First-principles data

We ran r²SCAN on a (110)-oriented Sc₂S surface (P4/nmm, tetragonal) (Sc₂S termination above Sc₂S) and found that its tensile surface stress averaged over directions is 0.9 N/m. When CuCdGeO₄ (P2₁/c, monoclinic) is calculated with HSE06, the theoretical least direct gap is 3.37 eV, the density is 5.87 g/cm³ and the energy above competing phases is 14 meV/atom. When the (110) surface plane of cyclododecasulfur (elemental sulfur) is calculated with r2SCAN+rVV10, the surface energy is 0.1 J/m2. We ran r²SCAN on HfZr₂Bi (I4̄, tetragonal) and found that its energy of formation is -0.3 eV/atom. When electron transport in SnF₃ (Fm3̄m, cubic) is calculated with r2SCAN+SOC, the Seebeck coefficient at 600 K (doping 1e+18 per cm³) is -620 μV/K, the Seebeck coefficient at 600 K (doping 1e+19 per cm³) is -422 μV/K, the Seebeck coefficient at 600 K (doping 1e+20 per cm³) is -230 μV/K and the Seebeck coefficient at 600 K (doping 1e+21 per cm³) is -79 μV/K. We ran r²SCAN on LaCo2Zn2 (C2/m) and found that its states at the Fermi level is 0.51 per eV per atom. We ran r²SCAN on HfPd6Te (P4/mmm) and found that its states at Fermi level with spin-orbit coupling is 0.54 per eV per atom. We ran r²SCAN on SrTi₃O₇ (P2₁/m, monoclinic) and found that its mean electron mass is 1.71 m_e. When Ca₂FeCo₃Si₂P₂ (C2, monoclinic) (+2.4% equibiaxial strain in (001)) is calculated with PBEsol, the lowest optical phonon at the zone centre (negative if imaginary) is 160.3 cm⁻¹. We ran r²SCAN on CaLaGa2 (P4/mmm) and found that its field gradient's asymmetry (Ga) is 0.00, its quadrupole coupling size (Ga) is 1.33 MHz and its highest NQR line (Ga) is 0.665 MHz. We ran r²SCAN on Zr₄AlC₃ (P6₃/mmc, hexagonal) and found that its density is 5.81 g/cm³, its energy above competing phases is 16 meV/atom, its cohesive energy is 7.04 eV/atom and its states at Fermi level is 0.18 per eV per atom. When SrGa2Al6 (P4/mmm) is calculated with r²SCAN, the energy of formation is -0.2 eV/atom. We ran r²SCAN on terbium orthovanadate (TbVO₄) (I4₁/amd, tetragonal) and found that its isotropic shear modulus is 52.9 GPa, its isotropic Young's modulus is 141 GPa, its isotropic Poisson's ratio is 0.335, its elastic constant C11 is 260 GPa, its elastic constant C12 is 48.9 GPa and its elastic constant C13 is 89.2 GPa. When it is measured, the C11 is 240 GPa and the C12 is 55 GPa. When LaRuSiF (P4/nmm, tetragonal) is calculated with r²SCAN, the density is 6.68 g/cm³, the energy above competing phases is 31 meV/atom, the cohesive energy is 6.02 eV/atom and the states at Fermi level is 0.33 per eV per atom. When Nb5N6 (P63/mcm) (at 300 K) is calculated with r²SCAN (remark: metallic, and in good metals electrons carry most of the heat; the lattice part leaves out scattering by electrons, so may be too high), the electronic thermal conductivity by Wiedemann Franz at 300 K is 4.7 W/(m K), the lattice thermal conductivity (a) is 14 W/(m K), the lattice thermal conductivity (b) is 14 W/(m K) and the lattice thermal conductivity (c) is 12 W/(m K). When Pb₂SeS₃ (Pm, monoclinic) is calculated with SG4, the hole mass (harmonic mean over directions) is 0.345 m_e and the highest zone-centre vibration of the computed cell is 476.6 cm⁻¹.